Calculated properties

According to r²SCAN, NiHoGe₃ (Cmmm, no. 65) has an interband contribution to ε_2 at 3 eV of 15 and an interband contribution to ε_2 at 5 eV of 11.
At the r2SCAN with HSE06 band edges level, Sn on In's site in Ra2In2O5 (Ima2) (site 4a at 0 0 0.5, in the growth that favours it most) shows a formation energy for E_F in the middle of the band gap of -0.38 eV.
According to r²SCAN, In₂Ca₃P₄ (Pnnm, no. 58) has an electron DOS effective mass of 0.78 m₀, an effective density of states in the conduction band at 300 K of 1.7e+19 cm⁻³, an energy separation to the next conduction band of 0.00 eV, a hole mass of 0.37 m₀, a m_dh* of 0.45 m₀ and a hole effective density of states (Nv) at 300 K of 7.6e+18 cm⁻³.
At the r2SCAN+rVV10 level, MnLu₂Se₄ spinel (600 K) shows a cutoff frequency for 50% of the phonon heat transport of 29 1/cm and a cutoff frequency for 90% of the phonon heat transport of 72 1/cm.
At the r2SCAN with HSE06 band edges level, crystalline Ta3Mo on amorphous ZrO2 with 2 O/nm² between them (remark: a learned potential made the glass; doubtful) shows a Φ_Bp of 4.129 eV.
According to r2SCAN with HSE06 band edges, K on Ba's site in BaSi7P10 (P1) (in the growth that favours it most) (remark: further charges may be stable) has a formation energy for E_F in the middle of the band gap of 0.53 eV.
At the r²SCAN level, Be2ZnSSe2 (Cmc21) shows a V/N of 17.9 Å³ per atom.
At the r2SCAN+rVV10 level, B1 lead telluride (300 K) shows a cubic force at classical thermal amplitudes (% of harmonic) of 27, a % of heat-carrying phonon scattering from 4ph processes of 20 and a percent of lattice heat conduction due to interband phonon tunneling of 6.
At the r²SCAN level, Rh₃La₄Ge (Pmm2, no. 25) shows a ⟨V_Bader⟩(La) of 23.1 Å3, a ⟨V_Bader⟩(Rh) of 25.9 Å3 and a ⟨V_Bader⟩(Ge) of 26.2 Å3.
At the r2SCAN, of the electrons alone, at long wavelengths level, Sr2YNbO6 (P21/c) shows an index of refraction of 2.056 and a n_max − n_min of 0.010.
At the r2SCAN+rVV10 level, Bi₂Te₃ (bismuth telluride) (C2/m, no. 12) shows an effective mass of holes at 43° to the c-axis of 0.19 m₀, a hole effective mass at 43° from the a* axis of 0.77 m₀ and a m_h* along b of 1.2 m₀. When Bi2Te3 (rhombohedral, quintuple-layer structure, R-3m) is measured, the hole mass is 0.08 m_e (in the basal plane, cyclotron resonance).
At the r2SCAN+rVV10 with HSE06 band edges level, Se_Mo in ordered W₀.₅Mo₀.₅Se₂ (Cmm2, no. 35) (remark: further charges may be stable) shows a number of singly occupied orbitals in the 0 charge state of 0.00, a number of singly occupied orbitals in the -1 charge state of 1 and a number of singly occupied orbitals in the -2 charge state of 0.00.